Compound, Symmetry, Case, Functional, Result, experiment
AlInP2, "P3m1, trigonal", "(0001) biaxial strain, ε = +1.6%", DFT-PBEsol, mean atomic volume 23.4 Å³/atom, -
lithium orthovanadate, "I-42m, tetragonal", "temperature: 900, carriers: electrons, doping: 19", r2SCAN's bands with HSE06's correction to the gap (with spin-orbit coupling), computed E_gap with SO coupling 5.74 eV, "Li3VO4 (Pmn21): optical gap = 3.87 eV (single crystal, UV-visible transmission edge)"
Cu2Hf5S12, "R-3m, rhombohedral", -, DFT-r2SCAN, theoretical density 5.48 g/cm^3; E_hull (compound itself excluded from the hull) 28 meV/atom; cohesive energy E_c 5.41 eV/atom; electronic density of states at the Fermi level N(E_F) 0.20 per eV per atom, -
Al2NP, "Pmc21, orthorhombic", -, r2SCAN+D3(BJ), computed bandgap 1.02 eV, -